DFT results

[r²SCAN+rVV10] Mn2TiTe6 (C2/m): magnetization M = 0.70 μ_B/atom
[r2SCAN] Li2PdH2 (I4/mmm): magnetization M = 0.00 μ_B/atom
[r²SCAN+rVV10] Cu2SnPS4F (P2_1, no. 4): magnetization M = 0.00 μ_B/atom
[r2SCAN] TiFe2Pd9 (P4/mmm, no. 123): magnetization M = 0.76 μ_B/atom
[r2SCAN] Zr5FeSb2 (I4/mcm, no. 140): magnetization M = 0.35 μ_B/atom
[r²SCAN+U] Ca2MgFe(CO3)4 (P-1, no. 2): magnetization M = 0.20 μ_B/atom
[r²SCAN+D4] rock-salt UN (remark: in its own antiferromagnetic order): magnetization M = 0.00 μ_B/atom
[r²SCAN+rVV10] B2 EuTe: magnetization M = 3.50 μ_B/atom
[r2SCAN] ZrMnPd6 (P4/mmm, no. 123): magnetization M = 0.00 μ_B/atom
[r2SCAN] Ni5Pd (Cmmm, no. 65): magnetization M = 0.69 μ_B/atom
[r²SCAN+U] CaBiFeO4 (P21/c): magnetization M = 0.00 μ_B/atom
[HSE06+D3] HgCdTe2 (Pna2_1, no. 33): magnetization M = 0.00 μ_B/atom
[r²SCAN+rVV10] Ag2CoGe2Te5 (R-3m, no. 166): magnetization M = 0.00 μ_B/atom
[r²SCAN+rVV10] HfFe3Ag2As4 (Pm, no. 6): magnetization M = 0.00 μ_B/atom
[r2SCAN] ZrTiPd (Amm2, no. 38) (remark: the magnetic order is undecided): magnetization M = 0.09 μ_B/atom
[r2SCAN] MnPtNiGa (F-43m, no. 216), external pressure of 4 GPa: magnetization M = 1.12 μ_B/atom
[r²SCAN+rVV10] Ir2VO7 (P-1, no. 2): magnetization M = 0.00 μ_B/atom
[r²SCAN+U] CuNiO2 (C2/m, no. 12): magnetization M = 0.00 μ_B/atom
[r2SCAN] orthorhombic CoSe2: magnetization M = 0.33 μ_B/atom
[r²SCAN+rVV10] PuO2(SO4) (C2/c, no. 15) (remark: the magnetic order is undecided): magnetization M = 0.25 μ_B/atom
[rev-vdW-DF2] Ag3Br (Pmma): magnetization M = 0.00 μ_B/atom
[r2SCAN] MnNiAl2 (P4/mmm): magnetization M = 0.74 μ_B/atom; vs experiment: Ni0.5Mn0.5Al (alloy, Pm-3m): saturation moment per atom = 0.385 μB (4 K, vibrating sample magnetometry)
[PBEsol] BaV3O8 (P2_1/m, no. 11): magnetization M = 0.08 μ_B/atom
[r2SCAN] Ba8Al16O31 (P1): magnetization M = 0.00 μ_B/atom